Calculations on Nd$_{2}$HgO$_{4}$ (C2/m) with DFT-r2SCAN yield a single-axis rms displacement u$_{rms}$ (Nd, 298 K) of 0.069 Å, a single-axis rms displacement u$_{rms}$ (Hg, 298 K) of 0.093 Å and a single-axis rms displacement u$_{rms}$ (O, 298 K) of 0.087 Å. With DFT-r2SCAN, we obtain for the (102) surface of AgCd2AlS4 (I-42m) a surface formation energy of 0.5 J/m². With DFT-HSE06, we obtain for Mn$_{3}$O$_{5}$F (C2/m) a calculated energy gap for one spin direction of 3.39 eV. Calculations on C$_{6}$H$_{7}$BrO$_{3}$ (P2$_{1}$2$_{1}$2$_{1}$) with r2SCAN+rVV10 shifted to the HSE06 gap yield a long-wavelength limit of the optical refractive index n$_{∞}$ of 1.71, a high-frequency dielectric constant of 2.93, a refractive index at 589 nm of 1.74, a Δn(λ → ∞) of 0.128, a birefringence at a wavelength of 589 nm of 0.142 and a V$_{d}$ of 41. Calculations on In2Ga3P5 (Imm2) (-1.6% biaxial strain in the (100) plane) with DFT-PBEsol yield a m$_{h}$* (harmonic average over directions) of 0.199 mₑ, a strain energy of 5.795 meV/atom and an avg. in-plane stress (+ = tension) of -2.657 GPa. Calculations on hydrogen at an interstitial site (H$_{i}$) in Hf$_{3}$SiO$_{8}$ (I$\bar{4}$2m) with r2SCAN with HSE06 band edges yield a charge-state transition level (1-/1+) referenced to the VBM of 4.19 eV and a charge-state transition level (1-/1+) under the CBM of 2.13 eV. With r2SCAN+rVV10, we obtain for Na$_{4}$SrBr$_{6}$ (Cmcm) a splitting of the top two valence bands of 0.00 eV. Calculations on SrLaCuSbO$_{6}$ (Pc) with DFT-r2SCAN yield a bulk modulus K of 123 GPa. With r2SCAN+rVV10, we obtain for a BaCu$_{2}$(0001) slab (P6/mmm) a surface formation energy of 0.9 J/m². With DFT-r2SCAN, we obtain for FeAuO (Cm) a logarithmic derivative of the magnetic moment with respect to volume of 0.21 and an incompressibility K of 55.5 GPa. Calculations on CrMoO$_{4}$ (Cmmm) with r2SCAN+U yield a calculated E$_{g}$ of 0.2 eV. Calculations on a FePt$_{4}$(110) slab (I4/m) (half a plane of Fe termination above Pt) with DFT-r2SCAN yield a directionally averaged tensile surface stress of 2.6 N/m. Calculations on amorphous B61C31N8 at 1.539 g/cm³ with r2SCAN+rVV10 (remark: a learned potential made the glass) yield a Cahill–Pohl κ$_{min}$ at room temperature of 1.5 W m⁻¹ K⁻¹, a high-temperature amorphous limit of thermal conductivity (Cahill–Pohl) of 2.2 W m⁻¹ K⁻¹, a longitudinal acoustic velocity of 9.87 km/s and a transverse acoustic velocity of 5.67 km/s. With DFT-r2SCAN, we obtain for Zn$_{3}$Se$_{2}$Te (Imm2) (biaxially strained by -3% in the (001) plane) a maximum distance from Zn to its first-shell neighbors of 2.612 Å and an out-of-plane strain ε$_{⊥}$ for the (001) orientation of 3.369 %. Calculations on a SrPd$_{2}$Si$_{2}$(100) slab (I4/mmm) (film 4.3 angstroms in thickness) with DFT-HSE06 yield a calculated E$_{g}$ of 0.0 eV. Calculations on p-type transport in SrTiF$_{6}$ (Fm$\bar{3}$m) with r2SCAN with spin–orbit coupling (remark: The holes are so heavy that they may hop rather than move in bands, which the calculation assumes) yield a thermoelectric power at 600 K and a carrier density of 1e+18 cm⁻³ of 898 μV K⁻¹, a thermoelectric power at 600 K and a carrier density of 1e+19 cm⁻³ of 699 μV K⁻¹, a thermoelectric power at 600 K and a carrier density of 1e+20 cm⁻³ of 501 μV K⁻¹ and a thermoelectric power at 600 K and a carrier density of 1e+21 cm⁻³ of 302 μV K⁻¹. With r2SCAN+rVV10, we obtain for C$_{10}$H$_{10}$N$_{4}$O$_{8}$U (P$\bar{1}$) an E$_{hull}$ of 213 meV/atom, an E$_{coh}$ per atom of 5.22 eV per atom, a ρ$_{calc}$ of 2.66 g/cm3 and a formation enthalpy with spin-orbit coupling of -0.721 eV per atom. Calculations on Nb$_{3}$Te (Pm$\bar{3}$n) (temp. 300 K) with DFT-r2SCAN yield a 3rd-order/2nd-order force ratio in percent for thermal displacements with classical statistics of 12, a percent of heat-carrying phonon scattering due to four-phonon processes of 12 and a 100 × κ$_{C}$/(κ$_{P}$ + κ$_{C}$) of 2. With r2SCAN+rVV10, we obtain for 1T-SiTe$_{2}$ a net magnetic moment μ of 0.0 μB/atom. Calculations on La$_{3}$Co$_{4}$Sn$_{4}$ (I$\bar{4}$3m) with r2SCAN with spin–orbit coupling yield a μ$_{orb}$ of Co (spins ∥ b) of 0.069 Bohr magnetons and a cobalt orbital moment m$_{orb}$ for S ∥ a of 0.080 Bohr magnetons. Calculations on Mg$_{2}$LaPt$_{2}$ (P4/mmm) with DFT-HSE06 yield a N(E) within ~0.4 eV of E$_{F}$ of 0.424 states/eV per atom. With r2SCAN+rVV10, we obtain for a Ca$_{2}$SnSe$_{3}$(0001) slab (P$\bar{3}$m1) (half a plane of Sn termination above Se) a lowest empty surface level below the bottom of the conduction band of 0.40 eV and a directionally averaged tensile surface stress of 0.5 N/m. Calculations on an In$_{2}$S$_{3}$(10$\bar{1}$0) slab (R$\bar{3}$c) (film 3.8 angstroms in thickness) with sX-LDA yield an E$_{vac}$ − E$_{VBM}$ of 7.0 eV. With DFT-HSE06, we obtain for C$_{11}$H$_{14}$O$_{2}$S (P2$_{1}$) a calculated E$_{g}$ of 5.0 eV. With DFT-PBEsol, we obtain for Ga$_{2}$B$_{2}$P$_{3}$Sb (R3m) (remark: doubtful) an electron effective mass of 0.36 mₑ. Calculations on Mg$_{14}$FeVO$_{16}$ (Pmmm) with DFT-r2SCAN yield a Néel temperature T$_{N}$ of 116 K, a molecular-field ordering temperature of 283 K, an asymptotic Curie temperature of -265 K, a magnon bandwidth of 55 meV and a speed of the fastest magnons of 21 km/s. Calculations on SiO$_{2}$ (C2/m) with DFT-HSE06 yield a calculated E$_{g}$^dir of 7.35 eV. In the lab, SiO2 (P42/mnm) shows an optical gap of 8.75 eV (single crystal, 290 K, optical absorption threshold). With r2SCAN+rVV10, we obtain for ZnSnSbAs (I212121) (at 600 K) a frequency below which phonons contribute 50% of κ$_{L}$ in 100 nm grains of 46 1/cm and a frequency below which phonons contribute 90% of κ$_{L}$ in 100 nm grains of 100 1/cm. Calculations on NdRuAsO (P4/nmm) with DFT-HSE06 yield an intrinsic electrical conductivity divided by the relaxation time at room temperature of 150 ×10¹⁸ per Ω m s, an intrinsic electrical conductivity divided by the relaxation time at 600 K of 150 ×10¹⁸ per Ω m s and an intrinsic electrical conductivity divided by the relaxation time at 900 K of 150 ×10¹⁸ per Ω m s. Calculations on LaAlF6 (R-3) with DFT-PBEsol yield a wavenumber of the lowest-lying optical phonon at the Brillouin zone centre (negative if imaginary) of 33.72 1/cm, an orientationally averaged electronic relative permittivity ε$_{r}$,∞ of 2.013, a direction-averaged n(0) of 1.419 and an extraordinary minus ordinary refractive index of 0.001. Calculations on Al$_{5}$Sb$_{3}$Te$_{3}$ (Pmm2) with r2SCAN+rVV10 yield an average second-order on-site IFC of Al atoms of 135 N/m, an average second-order on-site IFC of Sb atoms of 152 N/m and an average second-order on-site IFC of Te atoms of 104 N/m. With DFT-r2SCAN, we obtain for TiIrPdZn (I$\bar{4}$m2) a total DOS at the Fermi energy calculated with SOC of 0.33 per eV per atom.